Simulation summary

| Formula | Symmetry | Theory | Result | experiment |
|---|---|---|---|---|
| SrOsRhP$_{2}$ | P3$_{2}$21 | r2SCAN | density 7.99 g/cm³; energy above competing phases 40 meV/atom; cohesive energy 5.35 eV/atom; states at Fermi level 0.44 per eV per atom | - |
| LiReN$_{2}$ | R3m | r2SCAN | density 9.98 g/cm³; energy above competing phases -235 meV/atom; cohesive energy 5.34 eV/atom | - |
| ZrNbV$_{4}$ | F-43m | PBE | density 6.77 g/cm³; energy above competing phases 38 meV/atom; cohesive energy 5.78 eV/atom; states at Fermi level 2.06 per eV per atom | - |
| NiBi$_{2}$ | Pbcm | r2SCAN+rVV10 | density 11.00 g/cm³; energy above competing phases 46 meV/atom; cohesive energy 3.29 eV/atom; states at Fermi level 0.47 per eV per atom | - |
| dipotassium molybdate (K$_{2}$MoO$_{4}$) | I4$_{1}$/a | r2SCAN | density 2.75 g/cm³; energy above competing phases 131 meV/atom; cohesive energy 4.82 eV/atom | K2MoO4 (monoclinic, C2/m): density 3.105 g/cm³ (X-ray powder diffraction) |
| KLi2Cu3As2 | R-3m | r2SCAN+rVV10 | density 4.63 g/cm³; energy above competing phases 172 meV/atom; cohesive energy 3.11 eV/atom; states at Fermi level 0.20 per eV per atom | - |
| LiAg$_{2}$VO$_{4}$ | Pmn2$_{1}$ | r2SCAN+rVV10 | density 5.43 g/cm³; energy above competing phases 26 meV/atom; cohesive energy 4.72 eV/atom | - |
| Sb$_{2}$TeSe$_{2}$ | R3m | rev-vdW-DF2 | density 6.09 g/cm³; energy above competing phases -4 meV/atom | - |
| Ba$_{3}$Cd$_{2}$Sb$_{4}$ | C2/m | r2SCAN+rVV10 | density 5.96 g/cm³; energy above competing phases -11 meV/atom; cohesive energy 3.24 eV/atom; states at Fermi level 0.11 per eV per atom | - |
| AuAg2Sn | P-3m1 | PBEsol | density 11.76 g/cm³; mean distance to the nearest neighbour 2.866 Å; lattice constant a 3.068 Å; lattice constant c 9.206 Å; mean distance from the Sn site to its 12 nearest neighbours 3.025 Å | - |
| Mn$_{2}$Fe$_{3}$F$_{15}$ | C2/c | r2SCAN+U | density 3.66 g/cm³; energy above competing phases 1 meV/atom | - |
| potassium lanthanum fluoride (KLaF$_{4}$) | I4$_{1}$/amd | r2SCAN+rVV10 | density 4.20 g/cm³; cohesive energy 5.48 eV/atom | - |
| L12 LaPd$_{3}$ | - | PBEsol | density 10.64 g/cm³; mean distance to the nearest neighbour 2.935 Å; lattice constant a 4.151 Å; mean distance from the La site to its 12 nearest neighbours 2.935 Å | a = 4.233 Å (ordered Cu3Au type) |
| Li$_{2}$PtTe | Cmcm | r2SCAN+rVV10 | density 7.39 g/cm³; cohesive energy 3.70 eV/atom; states at Fermi level 0.132 per eV per atom | - |
| B11 TiAu | - | PBEsol | density 12.38 g/cm³; mean distance to the nearest neighbour 2.702 Å; lattice constant a 3.305 Å; lattice constant c 6.017 Å; mean distance from the Au site to its 12 nearest neighbours 2.911 Å | a = 3.335, c = 6.028 Å |
| LiI | P63mc | PBEsol | density 3.499 g/cm³; mean distance to the nearest neighbour 2.741 Å; lattice constant a 4.494 Å; lattice constant c 7.265 Å; shortest distance from Li to another atom 2.741 Å | LiI (B1, Fm-3m): density 4.06 g/cm³; LiI (P63mc): a = 4.514, c = 7.311 Å (film, X-ray diffraction) |
| VCrH2 | P2/m | r2SCAN | density 5.13 g/cm³; cohesive energy 3.26 eV/atom; states at Fermi level 0.543 per eV per atom | - |
| BiNbO4 | Pnna | r2SCAN | density 7.24 g/cm³; energy above competing phases -38 meV/atom; cohesive energy 5.65 eV/atom | BiNbO4 (phase not stated): density 7.297 g/cm³ (from XRD lattice parameters) |
| CuTaS$_{2}$ | Pnma | r2SCAN | density 7.81 g/cm³; energy above competing phases 88 meV/atom; cohesive energy 5.31 eV/atom | - |
| Rb2LiTeBr | P4/nmm | r2SCAN | density 3.48 g/cm³; cohesive energy 2.87 eV/atom | - |
| Ta$_{3}$Co$_{2}$PtSn$_{3}$ | Imm2 | r2SCAN | density 12.20 g/cm³; cohesive energy 5.68 eV/atom; states at Fermi level 0.50 per eV per atom | - |
| orthorhombic Sb2Se3 | Pnma | r2SCAN+rVV10 | density 5.74 g/cm³; energy above competing phases -51 meV/atom; cohesive energy 3.03 eV/atom | density 5.81 g/cm³ (orthorhombic), cohesive energy 2.82 eV per atom (heats of formation) |
| YAgTe2 | P-3m1 | r2SCAN+rVV10 | density 6.62 g/cm³; energy above competing phases 6 meV/atom; cohesive energy 4.21 eV/atom | YAgTe2 (trigonal, CuScS2 type, P3m1): density 6.6 g/cm³ (X-ray) |
| Mg2NiSn | F-43m | PBE | density 5.25 g/cm³; cohesive energy 2.78 eV/atom; states at Fermi level 0.42 per eV per atom | - |
| CaPt$_{2}$As$_{2}$ | P4/nmm | r2SCAN | density 10.00 g/cm³; energy above competing phases 129 meV/atom; cohesive energy 4.62 eV/atom; states at Fermi level 0.52 per eV per atom | - |
| CsLiMnO$_{3}$ | Cmcm | r2SCAN+U | density 4.75 g/cm³ | - |
| BaNiBi$_{3}$ | P6$_{3}$/mmc | r2SCAN | density 9.03 g/cm³; energy above competing phases 110 meV/atom; cohesive energy 3.08 eV/atom; states at Fermi level 0.53 per eV per atom | - |
| Ba3Cu2As2F2 | R-3m | r2SCAN | density 5.74 g/cm³; energy above competing phases 18 meV/atom; cohesive energy 4.36 eV/atom | - |
| YRuSi | P4/nmm | r2SCAN | density 6.30 g/cm³; energy above competing phases -35 meV/atom; cohesive energy 5.91 eV/atom; states at Fermi level 0.58 per eV per atom | - |
| Ba$_{2}$BiSbO$_{6}$ | R-3 | r2SCAN | density 7.41 g/cm³; energy above competing phases -42 meV/atom; cohesive energy 4.83 eV/atom | - |
| LiLu$_{2}$RuO$_{6}$ | P2$_{1}$/c | r2SCAN | density 8.45 g/cm³; energy above competing phases -13 meV/atom; cohesive energy 6.05 eV/atom | - |
| BaPt$_{2}$Ge$_{2}$ | P4/nmm | PBE | density 10.46 g/cm³; cohesive energy 4.84 eV/atom; states at Fermi level 0.50 per eV per atom | - |